Computed values

Within MACE-MPA-0 (machine-learned potential), Fe5Ni [Cmmm] (remark: without LO-TO splitting) is found to have a highest-frequency Γ mode without LO–TO splitting of 250 cm⁻¹.
Cs2PdC2 [P-3m1] was studied in GGA-PBEsol (remark: without LO-TO splitting), where its highest-frequency Γ mode without LO–TO splitting equals 1824 cm⁻¹. As measured, it has a highest zone-centre phonon of 1841 cm⁻¹ (powder, Raman).
Within GGA-PBE, LiPt [P-6m2] (remark: without LO-TO splitting) is found to have a highest-frequency Γ mode without LO–TO splitting of 419 cm⁻¹.
Within GGA-PBE, 3C-silicon carbide [F-43m] (under an applied pressure of 8 GPa) (remark: without LO-TO splitting) is found to have a highest-frequency Γ mode without LO–TO splitting of 806 cm⁻¹. Experiment gives SiC (3C (zinc blende), F-43m) at ambient pressure a highest zone-centre phonon of 797.5 cm⁻¹ (292 K, FTIR reflectance).
Within r2SCAN meta-GGA, Lu6WO12 [R-3] (remark: without LO-TO splitting) is found to have a highest-frequency Γ mode without LO–TO splitting of 806 cm⁻¹.
Within r2SCAN meta-GGA, osmium dioxide [P42/mnm] (biaxially strained by +3% in the (001) plane) (remark: without LO-TO splitting) is found to have a highest-frequency Γ mode without LO–TO splitting of 660 cm⁻¹. In the lab, unstrained OsO2 (P42/mnm) shows a highest zone-centre phonon of 726 cm⁻¹ (single crystal, polarized Raman).
germanium (under an applied pressure of 1.5 GPa) was studied in GGA-PBEsol (remark: without LO-TO splitting), where its highest-frequency Γ mode without LO–TO splitting equals 293 cm⁻¹. In the lab, Ge (diamond type, Fd-3m) at ambient pressure shows a highest zone-centre phonon of 301 cm⁻¹ (Raman scattering).
Within r2SCAN meta-GGA, Na3LiWO5 [P-1] (remark: without LO-TO splitting) is found to have a highest-frequency Γ mode without LO–TO splitting of 825 cm⁻¹.